Computed values

formula	symmetry	system	functional	remark	result	experiment
Cu2In2S3Te	C2	at 4 GPa	DFT (PBEsol)	-	average volume per atom 21.6 A^3/atom	-
tetragonal lithium cyanamide (Li2CN2)	I4/mmm, no. 139	copper interstitial defect	r²SCAN with HSE06 band edges	-	number of unpaired electrons per defect of charge +2 1; number of unpaired electrons per defect of charge +1 0.00; number of unpaired electrons per defect of charge 0 1; number of unpaired electrons per defect of charge -1 0.00	-
rhombohedral Pr2Co14Al3	R-3m, no. 166	-	DFT (r2SCAN)	-	net moment of the non-4f electrons 21.71 μB per formula unit; μ₀M (excl. 4f moments) 0.98 T; P(EF) in % without 4f magnetic moments -56	-
monoclinic PdCo7Si2Ge2	Pm, no. 6	neutral germanium vacancy (site 2 of 2), pure-element reservoirs, 24-atom supercell	DFT (PBEsol)	-	E_f 2.79 eV	-
Ta6O	C2/m	at 9 GPa	hybrid DFT (HSE06)	-	density of states within about 0.4 eV of the Fermi energy 0.418 states/eV per atom	-
GaAl3N4	Pmn21	-	DFT (r2SCAN)	-	constant-volume specific heat capacity at 298 K 0.600 J g⁻¹ K⁻¹	-
MAX-phase Ti2AlN	-	-	BLYP	-	heat of formation -1.12 eV per atom	-
monoclinic CaFe2Ge2	C2/m, no. 12	(100) face	DFT (r2SCAN)	-	γ_surf 1.16 J/m^2	-
monoclinic La2Rh2Al	C2/c, no. 15	-	DFT (r2SCAN)	-	density 7.62 g/cm3; formation energy ΔEcp relative to the most competing phases 2 meV/atom; atomisation energy per atom 5.31 eV per atom; Fermi-level density of states 0.43 per eV per atom	-
rhombohedral Ba2NiTeO6	R-3m, no. 166	-	r²SCAN+U	has imaginary modes; without LO-TO splitting	top zone-centre optical mode 741 cm^-1	highest zone-centre phonon 752 cm⁻¹ (polycrystal, 300 K, Raman)
Cr2C	P-3m1	-	DFT (r2SCAN)	-	ε′(633 nm) 5.5; absorptive part ε2 of the complex permittivity for 633 nm light 32	-
orthorhombic Cs4AgI3	Cmmm, no. 65	zinc on the silver site, substituted fraction x = 1/4	hybrid DFT (HSE06)	doubtful: two programs disagree under PBEsol	max. atomic spin moment ms 0.361 Bohr magnetons	-
Bi5FeTi3O15	Cm	-	r²SCAN+U	-	electron effective mass mn* (density of states) 2.1 mₑ; NC (300 K) 7.5e+19 cm⁻³; energy separation to the next conduction band of the same spin 0.06 eV; mh* 1.1 mₑ; hole DOS effective mass 1.4 mₑ; effective density of states in the valence band at 300 K 4e+19 cm⁻³	-
Ag2HgSiSe3S	Cm	(11-1) surface	r²SCAN+rVV10	perhaps lowered by a distortion	γ_surf 0.41 J/m^2	-
trigonal ZnIn2GeO6	P-3m1, no. 164	-	DFT (LDA)	without LO-TO splitting	top zone-centre optical mode 670 cm^-1	-
hexagonal PrCuGe	P6_3/mmc, no. 194	-	DFT (r2SCAN)	-	density 7.23 g/cm3; formation energy ΔEcp relative to the most competing phases -57 meV/atom; Fermi-level density of states 0.31 per eV per atom	-